DFT results

cubic NiLaSb in F-43m, No. 216 by DFT (r2SCAN) → incompressibility 84 GPa
orthorhombic ordered Ti0.5Zr0.5WN2 in Amm2, No. 38 by PET-OMAD-S (machine-learned potential) → incompressibility 296 GPa
hexagonal PbCuY in P63mc, No. 186 by DFT (r2SCAN) → incompressibility 77 GPa
orthorhombic oxalonitrile in Pbca, No. 61 by DFT (r2SCAN) → incompressibility 5 GPa [experimental value: C2N2 (Pnnm): bulk modulus = 365 GPa (single crystal, single-crystal XRD on decompression)]
monoclinic manganese(III) arsenate in P21/c, No. 14 by r2SCAN+U → incompressibility 74 GPa
cubic W4HfTe8 in F-43m, No. 216 by r2SCAN+rVV10 → incompressibility 64 GPa
Heusler InPt2Sc by DFT (r2SCAN) → incompressibility 158 GPa
YMn4B4 in P2/c by DFT (r2SCAN) → incompressibility 158 GPa
triclinic ordered InPSTe2.5Se0.5 in P1, No. 1 by DFT (PBEsol) → incompressibility 20 GPa
rhombohedral ordered Cd0.8Zn0.2O in R3m, No. 160 by DFT (r2SCAN) → incompressibility 111 GPa
trigonal Cd2MgSeTe2 in P3m1, No. 156 by DFT-LDA → incompressibility 46 GPa
monoclinic LaSrN2 in C2/m, No. 12 by DFT (r2SCAN) → incompressibility 50 GPa
tetragonal Mo4W5 in I4/mmm, No. 139 by DFT (r2SCAN) → incompressibility 299 GPa
Hf7TiO16 in P1 by DFT (r2SCAN) → incompressibility 159 GPa
cubic Pt3Nb in Pm-3m, No. 221 by PET-OMat-S (machine-learned potential) → incompressibility 247 GPa
cubic NiMg2 in Fm-3m, No. 225 by EAM (force field) → incompressibility 45 GPa